DFT results

Experiment gives TaAl3 (I4/mmm) a = 3.842, c = 8.553 Å (D022). We ran MS2 on D022 TaAl₃ and found that its lattice parameter along the a axis is 3.828 Å and its unit cell dimension c is 8.501 Å.
When trigonal Mg₂CdZn₃Te₆ in P3m1 is calculated with DFT-r2SCAN, the lattice parameter along the a axis is 4.445 Å, the unit cell dimension c is 21.97 Å, the crystallographic density Dx is 4.959 g/cc, the average nearest-neighbor distance is 2.706 Å, the shortest Mg–X distance (X in the first shell) is 2.759 Å and the maximum first-shell Mg–neighbour separation r_max is 2.791 Å.
In experiments on BN (P63/mmc), a = 2.5, c = 6.66 Å (hexagonal, 298 K) and the density is 2.3 g/cm³ (hexagonal, theoretical full density). We ran r2SCAN+rVV10 on h-BN and found that its lattice parameter along the a axis is 2.502 Å, its unit cell dimension c is 6.459 Å, its crystallographic density Dx is 2.353 g/cc, its average nearest-neighbor distance is 1.445 Å, its shortest N–X distance (X in the first shell) is 1.445 Å and its maximum first-shell N–neighbour separation r_max is 1.445 Å.
We ran DFT-r2SCAN on tetragonal Ba₂CuN₂ in I4/mmm and found that its lattice parameter along the a axis is 4.054 Å, its unit cell dimension c is 12.99 Å, its crystallographic density Dx is 5.697 g/cc, its average nearest-neighbor distance is 2.175 Å and its shortest interatomic contact is 1.788 Å.
We ran DFT-PBEsol on Si2SeS2 in Cc (remark: doubtful) and found that its lattice parameter along the a axis is 8.060 Å, its unit cell dimension c is 6.016 Å and its angle β between the conventional lattice vectors a and c is 127.7 °.
We ran DFT-HSE06 on rhombohedral Mg₃Hg₄Se₂Te₅ in R3m (at 6 GPa) and found that its lattice parameter along the a axis is 4.368 Å, its unit cell dimension c is 73.79 Å, its crystallographic density Dx is 6.829 g/cc, its average nearest-neighbor distance is 2.639 Å, its shortest Mg–X distance (X in the first shell) is 2.496 Å and its maximum first-shell Mg–neighbour separation r_max is 2.703 Å.
When monoclinic Zr₂SSeTe₂ in Pm is calculated with r2SCAN+D3(BJ), the lattice parameter along the a axis is 6.433 Å, the cell parameter along the b axis is 3.857 Å, the unit cell dimension c is 6.676 Å, the crystallographic density Dx is 5.500 g/cc, the average nearest-neighbor distance is 2.695 Å and the angle β between the conventional lattice vectors a and c is 90.14 °.
When triclinic C₆H₄F₈N₂O₆ in P1̄ is calculated with HSE06+D3, the lattice parameter along the a axis is 5.018 Å, the cell parameter along the b axis is 6.320 Å, the unit cell dimension c is 9.023 Å, the crystallographic density Dx is 2.090 g/cc, the average nearest-neighbor distance is 1.260 Å and the shortest O–X distance (X in the first shell) is 1.199 Å.
When monoclinic C₄H₇I₂NTe₂ in Cc is calculated with DFT-HSE06, the lattice parameter along the a axis is 18.68 Å, the cell parameter along the b axis is 6.428 Å, the unit cell dimension c is 13.60 Å, the crystallographic density Dx is 3.156 g/cc, the average nearest-neighbor distance is 1.482 Å and the angle β between the conventional lattice vectors a and c is 131.9 °.
We ran DFT-PBEsol on tetragonal Sr₂Au₃Sn₄Ge in P4̄m2 and found that its lattice parameter along the a axis is 4.672 Å and its unit cell dimension c is 11.38 Å.
In the lab, Ni2HfGa (Fm-3m) shows a = 6.045 Å (diffraction). We ran optB88-vdW on Heusler Ni₂HfGa and found that its lattice parameter along the a axis is 6.071 Å.
In experiments on Si2CN4 (Aea2), a = 5.44, b = 13.58, c = 4.81 Å (powder, diffraction, on the paper's own axes). We ran DFT-HSE06 on orthorhombic Si₂CN₄ in Aea2 (+0.5% uniaxial strain along [010]) and found that its lattice parameter along the a axis is 5.467 Å, its cell parameter along the b axis is 13.97 Å, its unit cell dimension c is 4.853 Å, its crystallographic density Dx is 2.226 g/cc, its average nearest-neighbor distance is 1.490 Å and its shortest N–X distance (X in the first shell) is 1.200 Å.